Compound & Symmetry & Case & experiment & Method & Remark & Computed VBM–CBM gap [eV] \\
\hline
CaAcAsTe & R3m, No. 160 & - & - & r2SCAN+rVV10 & - & 1.19 \\
LaMgGeSi & I41/amd, No. 141 & - & - & r2SCAN & - & 0.00 \\
WCo2Zn & P4/mmm, No. 123 & (001) in-plane biaxial strain of -1.6% & - & rMS-RPBEl & - & 0.00 \\
AlBAs2 & P-4m2, No. 115 & +0.8% strain applied along the [001] axis & - & HSE06 & - & 1.33 \\
Sr2Pd4As3 & I-4m2, No. 119 & pressure: 6 GPa & - & HSE06 & - & 0.00 \\
ordered Sn0.125Ge0.125Si0.75 & I-4, No. 82 & (100) in-plane biaxial strain of -1.2% & - & CAM-B3LYP & - & 3.48 \\
A-type Y2O3 & P-3m1, No. 164 & - & Y2O3 (Ia-3): band gap 5.6 eV (approximate) & PBEsol0 & - & 6.44 \\
SmAgPb & P63mc, No. 186 & - & - & HSE06 & 4f levels left out & 0.00 \\
ZnAlSbTe(11-20) surface & R3m, No. 160 & 6.5 Å slab & - & HSE12 & - & 1.41 \\
PrAl2Si2 & P-3m1, No. 164 & - & - & r2SCAN & 4f levels left out & 0.00 \\
Sc4Pd2ZnAl & R-3m, No. 166 & - & - & r2SCAN & - & 0.00 \\
Mo2N & Pnnm, No. 58 & non-spin-polarized & Mo2N (phase not stated): band gap 0 eV (a metal, no gap) & r2SCAN & - & 0.00 \\
CsRhTe2 & R-3m, No. 166 & - & - & PBEsol0 & - & 1.77 \\
Cd2Zn3S4Se & Imm2, No. 44 & - & - & DD-RSH-CAM & - & 2.83 \\
TiPd2 & I4/mmm, No. 139 & pressure: 5 GPa & - & r2SCAN & - & 0.00 \\
ordered Ge0.5Si0.5C(100) surface & Ama2, No. 40 & 7.9 Å slab & - & HSE06 & - & 0.40 \\
AgLi2InF6 & R3, No. 146 & fixed NaLi2InF6 cell & - & PBEsol & - & 1.70 \\
LaPdBi & F-43m, No. 216 & - & band gap 0.05 eV (polycrystal, thermal activation of resistivity above room temperature) & HSEsol & - & 0.48 \\
perovskite KZnF3 & - & - & - & HSE06 & - & 6.41 \\
CsNiV3O9 & P-6c2, No. 188 & - & - & HSE06 & - & 3.92 \\
Ag2SiTe3 & P21/c, No. 14 & - & - & HSE06 & - & 1.18 \\
Pt3Se4 & C2/m, No. 12 & - & - & HSE06 & - & 0.00 \\
BaSn0.5Zr0.5(PO4)2 & C2/m, No. 12 & random-alloy phase & - & HSE06 & - & 6.17 \\
Ni5Te4 & I4/m & - & - & HSE06 & - & 0.00 \\
Sr2CoTaO6 & Fm-3m, No. 225 & - & - & r2SCAN+U & - & 2.60 \\
MgLa2CoO6 & R-3, No. 148 & -0.8% strain applied along the [0001] axis & - & SOGGA11 & - & 0.00 \\
K2Co(SeO4)2·2H2O & P-1, No. 2 & - & - & r2SCAN+U & - & 3.68 \\
SnPtSSe3 & Cm, No. 8 & - & - & LAK & - & 1.13 \\
Li3Rh2Zn & Fddd, No. 70 & - & - & r2SCAN & - & 0.00 \\
RbPmF4 & Pnma, No. 62 & - & - & HSE06 & 4f levels left out & 9.16 \\
As2Se3 & P-3m1, No. 164 & - & As2Se3 (amorphous): optical gap 1.76 eV (Tauc plot) & vdW-DF3-opt2 & - & 0.40 \\
InNiGe(110) surface & F-43m, No. 216 & 8.4 Å slab & - & HSE06 & - & 0.00 \\